Calculated properties

Compound & Symmetry & System & Method & Remark & Result & experimental value \\
\hline
LiNiSb2 & P-3m1 & - & DFT-r2SCAN & - & mean energy of a set of vacancies 1.00 eV & - \\
indium phosphide (001) with a purple plague overlayer & - & - & DFT-r2SCAN & - & interface energy 0.70 J/m² & - \\
CaCuSn2 & P2_1/m & - & DFT-r2SCAN & - & electrons per atom (filled shells, Cu 3d) 9.8; band centre from the Fermi level (filled shells, Cu 3d) -3.50 eV; electrons per atom (filled shells, Sn 5s) 1.5; band centre from the Fermi level (filled shells, Sn 5s) -7.66 eV; electrons per atom (filled shells, Sn 5p) 3.3; band centre from the Fermi level (filled shells, Sn 5p) -2.94 eV & - \\
Sc4SnBiTe2 & P2/m & - & r2SCAN+rVV10 & metallic, and in good metals electrons carry most of the heat & bulk over shear modulus 1.67; longitudinal sound speed 4.40 km/s; transverse sound speed 2.54 km/s; mean sound speed 2.81 km/s; Debye temperature 284 K; minimum lattice thermal conductivity 0.60 W/(m K) & - \\
LaTa2O5N & P2_1 & - & DFT-r2SCAN & - & cohesive energy with spin-orbit coupling 7.25 eV/atom & - \\
RuIrO4 & Cmmm & - & DFT-r2SCAN & - & bulk over shear modulus 2.66; longitudinal sound speed 6.73 km/s; transverse sound speed 3.37 km/s; mean sound speed 3.78 km/s; Debye temperature 514 K; minimum lattice thermal conductivity 1.6 W/(m K) & - \\
Na4BiH & C2/m & - & r2SCAN+rVV10 & - & hole mass (at 2° from c) 0.29 m_e; hole mass (along b) 1.3 m_e; hole mass (at 2° from the normal to the bc plane) 10 m_e & - \\
Sr2Bi2O7 & Imma & mobile electrons & HSE06 + spin-orbit coupling & - & Seebeck coefficient at 300 K (doping 1e+18 per cm³) -343 μV/K; Seebeck coefficient at 300 K (doping 1e+19 per cm³) -160 μV/K; Seebeck coefficient at 300 K (doping 1e+20 per cm³) -45 μV/K & - \\
NbV2WMo5 & Cmc2_1 & - & DFT-r2SCAN & - & mean Bader basin volume (Nb) 15.4 Å³; mean Bader basin volume (V) 11.3 Å³; mean Bader basin volume (W) 18.0 Å³; mean Bader basin volume (Mo) 16.4 Å³ & - \\
Ac3BC2N (130) surface & Cmcm & - & DFT-r2SCAN & - & surface energy 0.66 J/m² & - \\
beta-GeS2 & P2_1/c & mobile electrons & DFT-HSE06 & - & Seebeck coefficient at 600 K (doping 1e+18 per cm³) -604 μV/K; Seebeck coefficient at 600 K (doping 1e+19 per cm³) -406 μV/K; Seebeck coefficient at 600 K (doping 1e+20 per cm³) -209 μV/K; Seebeck coefficient at 600 K (doping 1e+21 per cm³) -43 μV/K & - \\
Mo2Cr3B2 & C2/m & - & r2SCAN + spin-orbit coupling & - & magnetic anisotropy constant 0.30 MJ/m³; magnetic anisotropy energy 0.048 meV per magnetic atom & - \\
BaAgAu2In & I-4m2 & - & DFT-r2SCAN & - & field gradient Vzz (In) -7.56 ×10²¹ V/m²; field gradient's asymmetry (In) 0.00; quadrupole coupling size (In) 141 MHz; highest NQR line (In) 23.5 MHz & - \\
Li2SrI4 & C2/m & - & r2SCAN+rVV10 & - & quadrupole coupling size (Sr) 14.1 MHz; highest NQR line (Sr) 2.31 MHz & - \\
Mg3Ir4Al7 & C2/m & - & DFT-r2SCAN & - & plasma frequency 3.68 eV; rms Fermi velocity 5.12 ×10⁵ m/s; resistivity times mean free path 20.1 ×10⁻¹⁶ Ω m²; lowest plasma frequency 2.16 eV; highest plasma frequency 5.03 eV; resistivity times mean free path along best axis 11.7 ×10⁻¹⁶ Ω m² & - \\
Ba2CdSbP & P21/m & - & r2SCAN+rVV10 & - & electron density of states mass 1.7 m_e; effective density of conduction states at 300 K 5.8e+19 per cm³; distance to the next conduction band 0.00 eV; hole mass 0.25 m_e; hole density of states mass 0.43 m_e; effective density of valence states at 300 K 7.1e+18 per cm³ & - \\
Sc2Fe9Ga8 & R-3m & - & DFT-r2SCAN & - & nearest neighbours (Fe–Fe) 2.48 Å; nearest neighbours (Fe–Ga) 2.52 Å; nearest neighbours (Sc–Ga) 2.91 Å & - \\
SrIr6SiAs3 & P-6m2 & - & DFT-r2SCAN & - & states at the Fermi level per eV per atom of its element (Sr 4d) 0.12; states at the Fermi level per eV per atom of its element (Ir 5d) 0.53; states at the Fermi level per eV per atom of its element (Si 3p) 0.10; states at the Fermi level per eV per atom of its element (As 4s) 0.030; states at the Fermi level per eV per atom of its element (As 4p) 0.18 & - \\
MgTi3V5O16 & P1 & - & r2SCAN+U & - & bulk over shear modulus 1.90; longitudinal sound speed 7.34 km/s; transverse sound speed 4.08 km/s; mean sound speed 4.55 km/s; Debye temperature 609 K; minimum lattice thermal conductivity 1.7 W/(m K) & - \\
β′-AgZn & - & - & DFT-r2SCAN & - & phonon energy below which half of the resistivity at 77 K lies 7.4 meV & - \\
27R-SiC & R3m & - & DFT-r2SCAN & - & strongest infrared line 800 cm-1; strongest infrared line's intensity 1677 km/mol; total infrared intensity 2591 km/mol; highest polar longitudinal frequency 978 cm-1 & SiC (3C, F-43m): zone-centre LO phonon = 972 cm⁻¹ (bulk value) \\
CuZn2GaS4 & I-4 & - & DFT-r2SCAN & - & volume 19.1 Å³ per atom & CuZn2GaS4 (I-42m): volume = 19.03 Å³/atom (299 K, diffraction) \\
Mg2ZrSn & P4/mmm & - & DFT-r2SCAN & - & mean Bader charge (Mg) 1.34 e; mean Bader charge (Zr) -0.32 e; mean Bader charge (Sn) -2.35 e & - \\
Y3Ag4InSe8 & C2/m & in the Y3Ag4InS8 lattice & DFT-r2SCAN & - & calculated band gap 0.81 eV & - \\